Formula; Symmetry; Case; Functional; Result; experiment
NbAs (niobium arsenide); I4_1md, No. 109; -; r2SCAN; "Hill-averaged shear modulus GH 86.60 GPa; polycrystalline Young's modulus (Hill) 222.4 GPa; elastic constant C11 288.6 GPa; elastic constant C12 140.4 GPa; elastic constant C13 115.5 GPa; elastic constant C33 237.2 GPa"; -
TiPtAl2; P3m1, No. 156; -; PBEsol; "Hill-averaged shear modulus GH 53.13 GPa; polycrystalline Young's modulus (Hill) 140.7 GPa; elastic constant C11 195.7 GPa; elastic constant C12 102.3 GPa; elastic constant C13 87.13 GPa; elastic constant C33 263.1 GPa"; -
GaBP2; R3m, No. 160; +2% biaxial strain in the (0001) plane; PBE+D3(BJ); "Hill-averaged shear modulus GH 75.83 GPa; polycrystalline Young's modulus (Hill) 179.1 GPa; elastic constant C11 180.6 GPa; elastic constant C12 35.94 GPa; elastic constant C13 39.78 GPa"; -
ordered In0.5Ga0.5N; R-3m, No. 166; -; PBEsol; "Hill-averaged shear modulus GH 95.40 GPa; polycrystalline Young's modulus (Hill) 247.1 GPa; elastic constant C11 335.6 GPa; elastic constant C12 166.9 GPa; elastic constant C13 97.73 GPa"; -
defect chalcopyrite HgAl2S4; -; -; PET-MAD-S 1.6 (machine-learned potential); "Hill-averaged shear modulus GH 23.74 GPa; polycrystalline Young's modulus (Hill) 60.24 GPa; elastic constant C11 62.64 GPa; elastic constant C12 29.43 GPa; elastic constant C13 36.18 GPa; elastic constant C33 63.06 GPa"; -
RhTe (rhodium monotelluride); P6_3/mmc, No. 194; -; SevenNet-0 (machine-learned potential); "Hill-averaged shear modulus GH 23.39 GPa; polycrystalline Young's modulus (Hill) 65.92 GPa; elastic constant C11 137.8 GPa; elastic constant C12 110.7 GPa; elastic constant C13 98.64 GPa; elastic constant C33 205.4 GPa"; -
sinoite (disilicon dinitride oxide); -; at 4 GPa; PBEsol; "Hill-averaged shear modulus GH 91.39 GPa; polycrystalline Young's modulus (Hill) 213.3 GPa; Poisson's ratio νH in the Hill approximation 0.167; longitudinal sound speed in the polycrystalline material 8.925 km s⁻¹; polycrystalline transverse sound velocity 5.644 km s⁻¹"; Si2N2O (Cmc21) at ambient pressure: shear modulus 100 GPa (ceramic, extrapolated to zero porosity, MgO additive, ultrasonic phase comparison), Young's modulus 220 GPa (ceramic, hot-pressed), Poisson's ratio 0.2 (polycrystal, 100% dense, ultrasonic pulse-echo overlap and resonance)
Ti2CuAl; I4/mmm, No. 139; -; EAM (force field); "Hill-averaged shear modulus GH 33.82 GPa; polycrystalline Young's modulus (Hill) 91.32 GPa; elastic constant C11 131.4 GPa; elastic constant C12 92.05 GPa; elastic constant C13 90.68 GPa; elastic constant C33 110.6 GPa"; -
Sc2InN3; P-3m1; -; PBEsol; "Hill-averaged shear modulus GH 124.8 GPa; polycrystalline Young's modulus (Hill) 310.5 GPa; elastic constant C11 401.5 GPa; elastic constant C12 112.1 GPa; elastic constant C13 101.5 GPa"; -
Heusler ScNi2In; -; -; PET-OMat-S (machine-learned potential); "Hill-averaged shear modulus GH 47.94 GPa; polycrystalline Young's modulus (Hill) 127.1 GPa; elastic constant C11 156.8 GPa; elastic constant C12 103.8 GPa; elastic constant C44 71.25 GPa; Poisson's ratio νH in the Hill approximation 0.326"; -
ZrWC2; P-6m2, No. 187; -; PET-OMat-S (machine-learned potential); "Hill-averaged shear modulus GH 136.2 GPa; polycrystalline Young's modulus (Hill) 349.4 GPa; elastic constant C11 475.2 GPa; elastic constant C12 160.7 GPa; elastic constant C13 168.6 GPa; elastic constant C33 457.9 GPa"; -
ordered Hf0.5Zr1.5Cu; P2/m, No. 10; -; PET-OMat-S (machine-learned potential); "Hill-averaged shear modulus GH 43.91 GPa; polycrystalline Young's modulus (Hill) 115.6 GPa; Poisson's ratio νH in the Hill approximation 0.316; longitudinal sound speed in the polycrystalline material 4.426 km s⁻¹; polycrystalline transverse sound velocity 2.296 km s⁻¹; Debye temperature ΘD from the average sound velocity 285.5 K"; -
ordered Ba0.5Sr0.5Zr0.5Ti0.5O3; Pmmm, No. 47; -; PBEsol; "Hill-averaged shear modulus GH 101.3 GPa; polycrystalline Young's modulus (Hill) 253.9 GPa"; -
epsilon-iron monosilicide; -; at 12 GPa; PBEsol; "Hill-averaged shear modulus GH 175.2 GPa; polycrystalline Young's modulus (Hill) 438.8 GPa; elastic constant C11 513.2 GPa; elastic constant C12 186.5 GPa; elastic constant C44 183.6 GPa; Poisson's ratio νH in the Hill approximation 0.252"; FeSi (P213) at ambient pressure: shear modulus 116.5 GPa (ultrasonic interferometry with synchrotron X-rays), Young's modulus 310 GPa, C11 346.3 GPa (single crystal, 6.5 K, ultrasonic pulse-echo), C12 112.9 GPa (single crystal, 292.8 K, ultrasonic pulse-echo), C44 139.2 GPa (single crystal, 6.5 K, ultrasonic pulse-echo)
GaAlN2; R3m; -0.5% uniaxial strain along [1-100]; PBEsol; "Hill-averaged shear modulus GH 111.2 GPa; polycrystalline Young's modulus (Hill) 280.9 GPa; strain energy 0.283 meV per atom; uniaxial tensile stress (negative in compression) -1.448 GPa; Poisson's ratio νH in the Hill approximation 0.263"; -
rock-salt KBr; Fm-3m; -; PBEsol; "Hill-averaged shear modulus GH 8.14 GPa; polycrystalline Young's modulus (Hill) 20.78 GPa; elastic constant C11 36.87 GPa; elastic constant C12 4.80 GPa; elastic constant C44 4.98 GPa"; shear modulus 7.85 GPa, Young's modulus 27 GPa, C11 35 GPa (NaCl type, single crystal), C12 5.6 GPa (single crystal, 298 K, adiabatic), C44 5.15 GPa (rocksalt)
RuOs3Al4; Im-3m, No. 229; -; PET-OMAD-S (machine-learned potential); "Hill-averaged shear modulus GH 108.4 GPa; polycrystalline Young's modulus (Hill) 280.6 GPa; frequency of the highest optical mode at Γ in the computed cell 364.6 cm^-1; ΔE_mix vs. Pm-3m OsAl and Pm-3m RuAl 1.416 meV per atom; Poisson's ratio νH in the Hill approximation 0.295; longitudinal sound speed in the polycrystalline material 5.542 km s⁻¹"; -
Cs3RbH4; Pm-3m; -; PET-OMAD-S (machine-learned potential); "Hill-averaged shear modulus GH 7.37 GPa; polycrystalline Young's modulus (Hill) 17.04 GPa; frequency of the highest optical mode at Γ in the computed cell 564.9 cm^-1; ΔE_mix vs. Fm-3m CsH and Fm-3m RbH 5.835 meV per atom; Poisson's ratio νH in the Hill approximation 0.156; longitudinal sound speed in the polycrystalline material 2.292 km s⁻¹"; -
zinc-blende indium antimonide; -; at 4 GPa; PBEsol; "Hill-averaged shear modulus GH 20.78 GPa; polycrystalline Young's modulus (Hill) 56.03 GPa; elastic constant C11 79.04 GPa; elastic constant C12 52.67 GPa; elastic constant C44 28.20 GPa; Poisson's ratio νH in the Hill approximation 0.348"; "InSb (F-43m) at ambient pressure: shear modulus 22.1 GPa (isotropic average of measured elastic constants), C11 64.72 GPa (single crystal, 300 K), C12 36.5 GPa (single crystal, 298 K, adiabatic), Poisson's ratio 0.298 (isotropic average of measured elastic constants); InSb (ZnS type, F-43m) at ambient pressure: C44 30.2 GPa (single crystal, adiabatic); InSb (zincblende, F-43m) at ambient pressure: Young's modulus 61.9 GPa (isotropic polycrystal average)"
Au2AgIn; P3m1; -; PET-OMAD-S (machine-learned potential); "Hill-averaged shear modulus GH 23.32 GPa; polycrystalline Young's modulus (Hill) 65.31 GPa; elastic constant C11 125.4 GPa; elastic constant C12 90.26 GPa; elastic constant C13 101.7 GPa; elastic constant C33 162.6 GPa"; -
Pt (platinum); Fm-3m, No. 225; at 10 GPa; PET-OMAD-S (machine-learned potential); "Hill-averaged shear modulus GH 53.45 GPa; polycrystalline Young's modulus (Hill) 151.8 GPa; elastic constant C11 358.7 GPa; elastic constant C12 295.2 GPa; elastic constant C44 75.80 GPa; Poisson's ratio νH in the Hill approximation 0.420"; "Pt (Fm-3m) at ambient pressure: shear modulus 63.7 GPa (single crystal, 300 K, inelastic X-ray scattering), Young's modulus 170 GPa (polycrystal, wire); Pt (cubic, Fm-3m) at ambient pressure: C12 251 GPa (single crystal, 298 K); Pt (fcc, Fm-3m) at ambient pressure: C11 347 GPa, C44 76 GPa, Poisson's ratio 0.39 (293 K)"
InAl2P2As; P3m1, No. 156; -; GFN1-xTB (tight binding); "Hill-averaged shear modulus GH 28.14 GPa; polycrystalline Young's modulus (Hill) 74.12 GPa; elastic constant C11 109.4 GPa; elastic constant C12 50.62 GPa; elastic constant C13 43.06 GPa; elastic constant C33 116.1 GPa"; -
D022 tantalum trialuminide; -; -; PET-OMAD-S (machine-learned potential); "Hill-averaged shear modulus GH 82.75 GPa; polycrystalline Young's modulus (Hill) 202.6 GPa; elastic constant C11 209.3 GPa; elastic constant C12 114.3 GPa; elastic constant C13 46.52 GPa; elastic constant C33 269.3 GPa"; -
half-Heusler zirconium nickel tin; -; -; PET-OMAD-S (machine-learned potential); "Hill-averaged shear modulus GH 69.49 GPa; polycrystalline Young's modulus (Hill) 176.0 GPa; elastic constant C11 238.0 GPa; elastic constant C12 69.11 GPa; elastic constant C44 60.98 GPa; frequency of the highest optical mode at Γ in the computed cell 231.7 cm^-1"; shear modulus 85 GPa (half-Heusler, isotropic polycrystal, printed as c44, RUS), Young's modulus 214 GPa (half-Heusler, polycrystal, RUS)
ScAl2N3; P3m1; -; PET-OMAD-S (machine-learned potential); "Hill-averaged shear modulus GH 74.43 GPa; polycrystalline Young's modulus (Hill) 195.1 GPa; elastic constant C11 300.8 GPa; elastic constant C12 112.9 GPa; elastic constant C13 89.75 GPa; elastic constant C33 362.2 GPa"; -
TlBiTe2 (thallium bismuth telluride); R-3m, No. 166; -; PET-OMAD-S (machine-learned potential); "Hill-averaged shear modulus GH 17.54 GPa; polycrystalline Young's modulus (Hill) 44.41 GPa; elastic constant C11 60.57 GPa; elastic constant C12 18.90 GPa; elastic constant C13 22.96 GPa; elastic constant C33 39.05 GPa"; -
NaZnGe; P4/nmm; -; PBEsol; "Hill-averaged shear modulus GH 20.07 GPa; polycrystalline Young's modulus (Hill) 51.13 GPa; elastic constant C11 61.91 GPa; elastic constant C12 22.45 GPa; elastic constant C13 29.62 GPa; elastic constant C33 51.63 GPa"; -
Cd3SSeTe; P3m1, No. 156; -; PBEsol; "Hill-averaged shear modulus GH 14.64 GPa; polycrystalline Young's modulus (Hill) 40.00 GPa; elastic constant C11 73.26 GPa; elastic constant C12 39.57 GPa; elastic constant C13 35.28 GPa; elastic constant C33 80.70 GPa"; -
Sr3MgO4; P4/mmm; on the lattice of Ca3MgO4; r2SCAN; "Hill-averaged shear modulus GH 80.40 GPa; polycrystalline Young's modulus (Hill) 214.5 GPa; elastic constant C11 321.0 GPa; elastic constant C12 223.0 GPa; elastic constant C13 100.2 GPa"; -
Pb4TeSe3; Pm-3m; -; PBEsol; "Hill-averaged shear modulus GH 28.60 GPa; polycrystalline Young's modulus (Hill) 72.40 GPa; frequency of the highest optical mode at Γ in the computed cell 106.0 cm^-1; ΔE_mix vs. Fm-3m PbSe and Fm-3m PbTe 26.38 meV per atom; Poisson's ratio νH in the Hill approximation 0.266; longitudinal sound speed in the polycrystalline material 3.276 km s⁻¹"; -
CdHgTe2; P-4m2; -; PBEsol; "Hill-averaged shear modulus GH 13.77 GPa; polycrystalline Young's modulus (Hill) 37.20 GPa; elastic constant C11 64.19 GPa; elastic constant C12 24.92 GPa; elastic constant C13 36.09 GPa; elastic constant C33 51.81 GPa"; -
ordered AlP0.5As0.5; P-4m2, No. 115; -; PBEsol; "Hill-averaged shear modulus GH 42.74 GPa; polycrystalline Young's modulus (Hill) 108.7 GPa; elastic constant C11 145.1 GPa; elastic constant C12 33.49 GPa; elastic constant C13 59.98 GPa"; -